Calculated properties

Formula & Space group & System & Theory & Remark & Calculated energy band gap [eV] & experiment \\
\hline
GeLiLuNi & F-43m & - & HISS & - & 0.8 & - \\
BeCuGaSe3 & Cm & - & PBE0 & - & 2.5 & - \\
IrMoV$_{2}$ & P4/mmm & - & DFT (r2SCAN) & - & 0.0 & - \\
NbBS & R-3m & - & hybrid DFT (HSE06) & - & 0.0 & - \\
barium tin tetrafluoride & Amm2 & using the BaGeF$_{4}$ cell parameters & hybrid DFT (HSE06) & - & 4.0 & - \\
AcSb & Fm-3m & - & hybrid DFT (HSE06) & without spin-orbit coupling & 0.1 & - \\
barium lutetium tantalate & Fm-3m & - & hybrid DFT (HSE06) & - & 5.0 & - \\
Bi4 Cr1 La1 O32 V5 W3 & P1, #1 & - & r2SCAN+rVV10 & - & 1.6 & - \\
O$_{7}$Si$_{2}$SrTi & Cmcm & - & hybrid DFT (HSE06) & - & 5.8 & - \\
Ir4PdAuZn6 & I4/mmm & - & r2SCAN+SOC & - & 0.0 & - \\
P$_{2}$Se & P2$_{1}$/m & under biaxial strain of +1.5% in the (001) plane & revM11 & - & 4.3 & - \\
AlGa$_{4}$InO$_{12}$Sc$_{2}$ & C2 & under uniaxial strain of -1% in the [100] direction & DD-r2SCANH & - & 5.6 & - \\
ordered Mg$_{0.5}$Hg$_{0.5}$S & P-4m2 & - & evGW@r2SCAN & - & 2.5 & - \\
AlSe$_{2}$Tl & C2/c & - & hybrid DFT (HSE06) & - & 2.1 & - \\
B$_{2}$SiTi$_{4}$W & I4/mcm & - & DFT (r2SCAN) & - & 0.0 & - \\
NbAl3 & P4/mmm & - & AM05 & - & 0.0 & NbAl3 (tI8 (Al3Ti type), I4/mmm): band gap = 0 eV (a metal, no gap) \\
NiRbS$_{3}$U & Cmcm & - & DFT (r2SCAN) & - & 0.0 & - \\
ErF₄Li & #88 & - & hybrid DFT (HSE06) & 4f levels left out & 10.3 & - \\
tristrontium diphosphide & P-3m1 & - & revM06 & - & 2.4 & - \\
ordered W$_{0.5}$Mo$_{0.5}$ & P4/nmm & (100) surface, film 6.7 angstroms in thickness & HSE12s & - & 0.0 & - \\
MgNbRh2 & Fm-3m & - & DFT (r2SCAN) & - & 0.0 & - \\
trigonal dilithium hexafluorozirconate & - & - & hybrid DFT (HSE06) & - & 9.1 & - \\
W3Si5Ge & C2 & - & hybrid DFT (HSE06) & - & 0.4 & - \\
MgMnZn$_{4}$ & F-43m & - & DFT (r2SCAN) & - & 0.0 & - \\
MgLa2SnO6 & R-3 & - & DFT-LDA & - & 4.4 & - \\
AlAsGa$_{3}$Sb$_{3}$ & Cm & - & hybrid DFT (HSE06) & - & 0.9 & - \\
Al$_{3}$ReTi$_{2}$ & P6$_{3}$/mmc & - & DFT (r2SCAN) & - & 0.0 & - \\
carbon dioxide & P4$_{2}$/mnm & P41212 starting geometry & evGW0@r2SCAN & - & 10.9 & - \\
zero-dimensional perovskite tetracesium lead hexabromide & R-3c & geometry from r2SCAN plus rVV10 nonlocal correlation & G0W0 from PBE & - & 6.0 & optical gap = 3.9 eV (Pb2+ A-band transition energy) \\
CaGa$_{4}$Pd$_{8}$ & I4/mmm & - & DFT (r2SCAN) & - & 0.0 & - \\
Pd4Te3SeI8 & Cm & - & r2SCAN+rVV10 & doubtful: the gap is so narrow that the bands may be crossed or inverted & 0.0 & - \\
C$_{4}$H$_{5}$PO$_{4}$S & P-1 & - & HSE06+D3(BJ) & - & 4.0 & - \\